Computed values

ScV0.5P0.5O4 (space group I41/amd), random alloy by HSE06 -> computed band gap 4.5 eV; vs experiment: undoped ScV0.5P0.5O4 (alloy, I41/amd): band gap = 3.46 eV (295 K, diffuse reflectance)
BaCePb (space group P4/nmm) by r²SCAN -> computed band gap 0.0 eV
Na2Ba6Si4O15 (space group P21/c, #14) by HSE06 -> computed band gap 5.9 eV
CaAu3Sb (space group P21/c, #14) by r²SCAN -> computed band gap 0.0 eV